First-principles data

NbMn3Ga2C2 (space group P3m1) / r²SCAN (remark: metallic, and in good metals electrons carry most of the heat) / bulk over shear modulus 1.49 / longitudinal sound speed 6.26 km/s / transverse sound speed 3.73 km/s / mean sound speed 4.13 km/s / Debye temperature 533 K / minimum lattice thermal conductivity 1.4 W/(m K)
rhombohedral SrBi2HfO6 (space group R3), at 6 GPa / HSE06 / calculated smallest direct gap 4.250 eV
InAl4N5 (space group Imm2) / GGA-PBEsol / lowest optical phonon at the zone centre (negative if imaginary) 121.9 cm⁻¹ / mean electronic relative permittivity 5.217 / mean lattice thermal conductivity at 300 K 76.18 W/(m K) / mean lattice thermal conductivity at 300 K with a single isotope of each element 76.44 W/(m K) / long-wavelength refractive index (mean over directions) 2.284 [experimental value: Al0.8In0.2N (alloy, P63mc): electronic permittivity = 4.8 (film, along c, 300 K, spectroscopic ellipsometry)]
rhombohedral Cu3CrO6 (space group R-3) / r²SCAN / energy above hull 191 meV/atom / cohesive energy 4.21 eV/atom / density 5.86 g/cm³